First-principles data

We ran rVV10 on tetragonal NbAs in I4₁md (uniaxial strain ε = -2.25% along [110]) and found that its atomic volume is 18.0 Å3/atom. In experiments on unstrained NbAs (I41md), the volume is 17.39 Å³/atom (diffraction).
When LaBiTiAlO6 in R3 is calculated with TPSS (remark: doubtful: it includes the strain energy of another functional's geometry), the formation energy per atom is -2.74 eV per atom.
We ran r²SCAN on triclinic MgZn₄(Se₂O₄)(Se₂O₅)₂(SeO₃)₂ in P1 and found that its first-neighbor distance r(Se–O) is 1.65 Å, its first-neighbor distance r(Zn–O) is 1.96 Å and its first-neighbor distance r(Mg–O) is 1.99 Å.
When MgNb4O10 in P1 is calculated with HSE06 + spin-orbit coupling, the Seebeck coefficient S (undoped, DOS scattering, 600 K) is -900 uV/K and the Seebeck coefficient S (undoped, DOS scattering, 900 K) is -634 uV/K.